[PBEsol+DMFT] Ni: electronic heat capacity coefficient γ = 22.13 mJ/(mol K²); vs lab value: Sommerfeld coefficient 7.28 mJ/(mol K²) (fcc, specific heat)
[PBEsol+DMFT] V4FeAl2O in P-3m1: electronic heat capacity coefficient γ = 14.704 mJ/(mol K²)
[PBEsol+DMFT] BaFePtP2 in F222: electronic heat capacity coefficient γ = 28.360 mJ/(mol K²)
[PBEsol+DMFT] epsilon-FeSi-type NiSi: electronic heat capacity coefficient γ = 1.440 mJ/(mol K²); vs lab value: NiSi (Pnma): Sommerfeld coefficient 1.73 mJ/(mol K²)
[PBEsol+DMFT] VPd2Cu in I4/mmm: electronic heat capacity coefficient γ = 22.836 mJ/(mol K²)
[PBEsol+DMFT] IrCoZnGa in F-43m: electronic heat capacity coefficient γ = 4.480 mJ/(mol K²)
[PBEsol+DMFT] LiNiH3 in R-3m: electronic heat capacity coefficient γ = 1.815 mJ/(mol K²)
[PBEsol+DMFT] CoNi3Cu2 in Pmn21, (100) surface, 3.7 Å film: electronic heat capacity coefficient γ = 152.70 mJ/(mol K²)
[PBEsol+DMFT] Co4PdNi in P-6m2: electronic heat capacity coefficient γ = 105.96 mJ/(mol K²)
[PBEsol+DMFT] Co7Sn3 in C2/m: electronic heat capacity coefficient γ = 124.7 mJ/(mol K²)
[PBEsol+DMFT] VTiMoS6 in P3m1: electronic heat capacity coefficient γ = 12.510 mJ/(mol K²)
[PBEsol+DMFT] Ta2NbW13 in Amm2: electronic heat capacity coefficient γ = 13.18 mJ/(mol K²)
[PBEsol+DMFT] Ta2Pd in I4/mmm: electronic heat capacity coefficient γ = 7.746 mJ/(mol K²)
[PBEsol+DMFT] NiAl in P2_13: electronic heat capacity coefficient γ = 1.780 mJ/(mol K²)
[PBEsol+DMFT] CsCl-type RuSi: electronic heat capacity coefficient γ = 0.632 mJ/(mol K²)
[PBEsol+DMFT] NbAl5 in R32: electronic heat capacity coefficient γ = 3.444 mJ/(mol K²)